Simulation summary

compound, symmetry, system, theory, remark, result, experiment
tungsten disulfide (WS2), P-6m2, -, r2SCAN+rVV10, -, W-site Vzz -17.4 ×10²¹ V/m²; η of the EFG at W 0.00; S-site Vzz -4.83 ×10²¹ V/m²; η of the EFG at S 0.00; modulus of the sulfur nuclear quadrupole coupling e²Qq/h 8.10 MHz; highest NQR transition frequency for S 4.05 MHz, -
CsInSb3As, P1, "temperature: 600, bands: hse06, carriers: electrons, doping: 19", r2SCAN's bands fitted to HSE06's (with spin-orbit coupling), -, SOC-included HSE06 gap of the input bands 1.54 eV, -
lead diselenide (PbSe2), C2/m, "(110) surface, Se termination above Pb", r2SCAN+rVV10, -, specific surface energy 0.47 J m-2, -
MnRh6Pd, P4/mmm, -, r2SCAN, -, resistivity–mean free path product along the worst axis 7.11 ×10⁻¹⁶ Ω m², -
WTi5, R32, on the lattice of WAl5, LDA, -, DOS near EF (about ±0.2 eV) 1.239 states/eV per atom, -
cubic triuranium silicide, -, -, PET-OMat-S (machine-learned potential), -, V/N 19.2 Å³/atom, volume = 20.52 Å³/atom (diffraction)
Ca3In2P4, C2/c, -, r2SCAN, -, formation energy -0.97 eV/atom, -
Mn3Pt12Al, P4/mmm, -, r2SCAN, -, occupation n_3d per Mn atom 5.5; normalized first moment of the occupied Mn 3d projected density of states about EF -2.86 eV; occupation n_5d per Pt atom 9.0; normalized first moment of the occupied Pt 5d projected density of states about EF -3.52 eV; occupation n_3p per Al atom 2.1; normalized first moment of the occupied Al 3p projected density of states about EF -5.07 eV, -
β-magnesium pyrovanadate, -, electron transport, HSE06 + spin-orbit coupling, "The electrons are so heavy that they may hop rather than move in bands, which the calculation assumes", maximum power factor per unit relaxation time (PF/τ) at 300 K 4.6 ×10¹⁰ W/(m K² s); maximum power factor per unit relaxation time (PF/τ) at 600 K 5.4 ×10¹⁰ W/(m K² s); maximum power factor per unit relaxation time (PF/τ) at 900 K 5.2 ×10¹⁰ W/(m K² s), -
Ba3Sr4O7, Immm, -, r2SCAN, -, m*_DOS (electrons) 1.3 m_e; 300 K effective density of conduction-band states NC 3.5e+19 cm^-3; ΔE to next CB 0.10 eV; hole mass 1.1 m_e; hole density-of-states effective mass 3.7 m_e; NV (300 K) 1.8e+20 cm^-3, -
Cu2HgGeSe3S, Cm, -, HSE06 + spin-orbit coupling, -, maximum hole effective mass over all directions 1.2 m_e; hole density-of-states effective mass 0.63 m_e; NV (300 K) 1.3e+19 cm^-3, -
TaCo2, I41/amd, -, PBEsol, -, formation energy -0.26 eV/atom, -
Ti6Ir2N, C2/m, Ir-193 Moessbauer spectrometry, r2SCAN, -, Ir Mössbauer shift δ (w.r.t. Ir metal) 1.99 mm/s, -
amorphous La82Al18 oxynitride with 22% N, -, -, r2SCAN with HSE06's shift, a learned potential made the glass, calculated optical band gap Eg from the Tauc plot 3.336 eV; index of refraction at 633 nm 2.201, -
TlCdAsTe3, P21/m, -, r2SCAN+rVV10, -, ⟨V_Bader⟩(Tl) 31.3 Å³; ⟨V_Bader⟩(Cd) 21.0 Å³; ⟨V_Bader⟩(As) 21.3 Å³; ⟨V_Bader⟩(Te) 38.0 Å³, -
TlYbZnCl7, P-1, -, the free ion's multiplets, -, effective magnetic moment of the free f ion at 300 K 4.5 Bohr magnetons, -